According to r2SCAN+rVV10, P-3m1 Ta2C(01-11) on Fm-3m K2Te(111) (remark: this method failed a lab check: work of separation) has a work of separation of 0.51 J/m². At the DFT-r2SCAN level, rhombohedral Mg4Ni5Sn6 (space group #160) shows a unscreened plasma energy of free electrons of 5.93 eV, a least unscreened plasma energy over polarisations of 5.32 eV, a lowest plasmon of 14.42 eV, a plasmonic quality −ε1/ε2 at 633 nm of 0.25, a sunlight absorbed by an opaque piece of 34 % and a daylight through a 10 nm film of 33 %. According to DFT-r2SCAN, NiSi (space group Pmmn) (remark: metallic, and in good metals electrons carry most of the heat) has an electronic thermal conductivity by Wiedemann Franz at 300 K of 76 W/(m K), a bulk over shear modulus of 2.29, a longitudinal sound speed of 6.79 km/s, a transverse sound speed of 3.57 km/s, a mean sound speed of 3.99 km/s, a Debye temperature of 529 K and a minimum lattice thermal conductivity of 1.5 W/(m K). Experimentally, NiSi (Pnma) has a Debye temperature of 497 K (single crystal, calorimetric, T^3 term of the low-temperature specific heat). At the DFT-HSE06 level, D022 TaAl3 ((001) plane strained biaxially by +2%) shows a lowest optical phonon at the zone centre (negative if imaginary) of 160.9 cm⁻¹. At the r2SCAN, for the best-conducting or the mean polarisation level, VO2(B) (remark: above a zero of ε1 at 1.02 eV that is too damped to count) shows an energy of the lowest plasmon for the best-conducting or the mean polarisation of 10.94 eV. At the DFT-r2SCAN level, tetragonal ScNb2Al (space group #123) shows a plasma frequency of 3.47 eV, a rms Fermi velocity of 3.84 ×10⁵ m/s, a resistivity times mean free path of 17.1 ×10⁻¹⁶ Ω m², a lowest plasma frequency of 3.32 eV, a highest plasma frequency of 3.76 eV and a resistivity times mean free path along best axis of 15.2 ×10⁻¹⁶ Ω m². According to HSE06+SOC, mobile holes (h⁺) in hexagonal BaPdO3 (space group #186) has a Seebeck coefficient at 600 K (doping 1e+18 per cm³) of 815 μV/K, a Seebeck coefficient at 600 K (doping 1e+19 per cm³) of 617 μV/K, a Seebeck coefficient at 600 K (doping 1e+20 per cm³) of 418 μV/K and a Seebeck coefficient at 600 K (doping 1e+21 per cm³) of 218 μV/K. At the DFT-HSE06 level, monoclinic K3CrS3 (space group #12) shows a calculated band gap of 1.19 eV. According to DFT (LDA), hexagonal ordered Mg0.5Zn0.5I (space group #194) has a calculated smallest direct gap of 2.367 eV. According to DFT-r2SCAN, tetragonal RbLiU2S5 (space group #140) (calculated at 300 K) has a cubic forces at classical thermal displacements percent of harmonic of 17, a four phonon percent of heat carrying phonons scattering of 9 and a tunnelling percent of conductivity of 9. At the DFT-r2SCAN level, RhIr2 (space group Immm) shows a nearest neighbours (Rh–Ir) of 2.69 Å. According to r2SCAN with HSE06 band edges, O vacancy in Nb2O2(SO4)3 (space group Pna21) (site 4a at 0.12 0.65 0.23) has an emission width at 300 K (hole capture at charge +1) of 0.81 eV. According to DFT-PBEsol, monoclinic Co5InRhNi (space group #6) has a formation energy of 0.13 eV/atom. At the DFT-HSE06 level, a titanium-on-hafnium antisite defect in triclinic CaHfTi2O7 (space group #2) (on the 2i (0.5, 0.76, 0.97) site) (remark: further charges may be stable) shows a transition level above valence band (+4/0) of 1.25 eV and a transition level below conduction band (+4/0) of 3.38 eV. According to DFT-r2SCAN, tetragonal ZrNi5Sb (space group #123) has a mean Bader basin volume (Zr) of 12.0 Å³, a mean Bader basin volume (Ni) of 13.3 Å³ and a mean Bader basin volume (Sb) of 20.7 Å³. At the r2SCAN+U+rVV10 level, tetragonal Ag5CuBr8 (space group #82) shows a field gradient Vzz (Cu) of -6.77 ×10²¹ V/m², a field gradient's asymmetry (Cu) of 0.00, a quadrupole coupling size (Cu) of 36.0 MHz and a highest NQR line (Cu) of 18.0 MHz.